First-principles data

| formula | space group | system | measured | functional | remark | result |
|---|---|---|---|---|---|---|
| orthorhombic Ca2Si | Pnma | - | - | r²SCAN | without LO-TO splitting | highest zone-center phonon frequency 270 cm-1 |
| cubic BaF2 | - | under 5 GPa pressure | BaF2 (Fm-3m) at ambient pressure: smallest direct gap = 11.0 eV (far-UV reflectance) | GGA-PBEsol | - | calculated smallest direct gap 7.150 eV |
| hexagonal Cs2KZn3As3 | #193 | - | - | r²SCAN | - | density 4.53 g/cm³; energy above competing phases 20 meV/atom; cohesive energy 2.25 eV/atom |
| half-Heusler TiNiSi | - | under 15 GPa pressure | - | GW (G0W0@PBE) | - | calculated band gap 1.24 eV |
| B2 CaPd | - | - | - | GGA-PBEsol | - | bulk modulus 63 GPa |
| tetragonal YMgPb | #139 | - | - | r²SCAN | - | net magnetic moment 0.00 μB/atom |
| tetragonal VTaNbC3 | #107 | - | - | MACE-MPA-0 (machine-learned potential) | - | lowest optical phonon at the zone centre (negative if imaginary) 126.5 cm⁻¹ |
| tetragonal GdAg2 | #139 | - | - | r²SCAN | - | shear modulus 29 GPa; Young's modulus 76 GPa |